First-principles data

NaMnVCl$_6$ (space group No. 163) by HSE => calculated min. direct gap 2.61 eV
quadruple perovskite BiMn$_7$O$_{12}$ (space group No. 8) by HSE => calculated min. direct gap 1.05 eV
BiTaO$_4$ (space group No. 8) by HSE => calculated min. direct gap 4.75 eV, calculated electronic band gap E$_g$ with SOC included 3.87 eV, calculated E$_g$^dir (with SOC) 4.43 eV [experimental value: BiTaO4 (P-1): band gap = 2.77 eV (powder, UV-visible diffuse reflectance)]
KTl$_2$Pt$_2$Ir$_3$Te$_{10}$ (space group No. 12) by HSE => calculated min. direct gap 0.55 eV
Cs$_2$ThSe$_3$ (space group No. 11) by HSEsol => calculated min. direct gap 2.66 eV, calculated electronic band gap E$_g$ with SOC included 2.60 eV, density 5.51 g/cc, energy above the lowest-energy combination of other phases -40 meV atom⁻¹
CdC$_6$O$_4$Cl$_2$·3H$_2$O (space group No. 15) by r2SCAN+rVV10 => calculated min. direct gap 1.49 eV
Rb$_2$ZrAt$_6$ (space group No. 225) by HSE => calculated min. direct gap 2.10 eV, calculated electronic band gap E$_g$ with SOC included 1.50 eV, calculated E$_g$^dir (with SOC) 1.50 eV
CoSO$_4$ (space group No. 31) by r2SCAN+U => calculated min. direct gap 3.52 eV
Li$_{14}$Cr$_2$N$_8$H (space group No. 147) by HSE => calculated min. direct gap 0.79 eV
Ti2GeWN6 (space group Pna21) by r²SCAN => calculated min. direct gap 1.49 eV
C$_{15}$H$_{10}$ClNO$_2$ (space group No. 2) by HSE => calculated min. direct gap 2.56 eV, calculated electronic band gap E$_g$ with SOC included 2.56 eV
GaTa$_4$Te$_6$Se$_2$ (space group No. 44) by HSE => calculated min. direct gap 0.62 eV
SrY$_2$S$_4$ (space group No. 122) by r²SCAN => calculated min. direct gap 2.60 eV [experimental value: SrY2S4 (orthorhombic, Pnma): band gap = 3.1 eV]
Ba$_6$SbB$_3$S$_{12}$ (space group No. 14) by rev-vdW-DF2 => calculated min. direct gap 2.48 eV
Cr2P3TeO12 (space group Cc) by HSE => calculated min. direct gap 2.31 eV, calculated electronic band gap E$_g$ with SOC included 1.87 eV
CsCdRuCl$_6$ (space group No. 5) by HSE => calculated min. direct gap 2.09 eV
RhSeBr (space group R3m) by vdW-DF-cx => calculated min. direct gap 1.21 eV
BeH(BH$_4$) (space group No. 20) by HSE => calculated min. direct gap 6.04 eV
Tl$_3$I$_2$Cl (space group No. 15) by HSE => calculated min. direct gap 2.71 eV, calculated electronic band gap E$_g$ with SOC included 2.40 eV, calculated E$_g$^dir (with SOC) 2.40 eV
Li$_3$Bi$_5$(PO$_4$)$_6$ (space group No. 146) by HSE => calculated min. direct gap 5.34 eV, calculated electronic band gap E$_g$ with SOC included 4.34 eV, density 5.25 g/cc, energy above the lowest-energy combination of other phases 69 meV atom⁻¹
SrUF$_6$ (space group No. 225) by HSE => calculated min. direct gap 3.62 eV
CuBS$_2$ (space group No. 115) by r²SCAN => calculated min. direct gap 1.15 eV [experimental value: CuBS2 (I-42d): optical gap = 3.61 eV (at an unstated temperature, by diffuse reflectance, on a powder)]
CsSrMnS$_4$ (space group No. 11) by HSE => calculated min. direct gap 1.21 eV
LiZrCoSn (space group F-43m) by HSE => calculated min. direct gap 2.19 eV, calculated electronic band gap E$_g$ with SOC included 1.50 eV, calculated E$_g$^dir (with SOC) 2.14 eV
PaMoO$_5$ (space group No. 15) by HSE => calculated min. direct gap 1.32 eV
HfSnF$_6$ (space group No. 225) by r²SCAN => calculated min. direct gap 4.93 eV, calculated electronic band gap E$_g$ with SOC included 4.81 eV
AcBiO$_4$ (space group No. 14) by r²SCAN => calculated min. direct gap 1.11 eV, calculated electronic band gap E$_g$ with SOC included 1.10 eV
C$_{16}$H$_{12}$Cl$_2$O$_2$ (space group No. 2) by HSE => calculated min. direct gap 3.96 eV, calculated electronic band gap E$_g$ with SOC included 3.89 eV
C$_{26}$H$_{22}$N$_2$O$_{10}$S$_2$ (space group No. 2) by HSE => calculated min. direct gap 3.37 eV, calculated electronic band gap E$_g$ with SOC included 3.32 eV
K$_2$CeCdS$_4$ (space group No. 10) by r2SCAN+rVV10 => calculated min. direct gap 1.03 eV
Eu$_2$MgTcO$_6$ (space group No. 12) by HSE => calculated min. direct gap 0.53 eV
K$_2$PbSnO$_4$ (space group No. 31) by HSE => calculated min. direct gap 3.73 eV, calculated electronic band gap E$_g$ with SOC included 3.55 eV, calculated E$_g$^dir (with SOC) 3.58 eV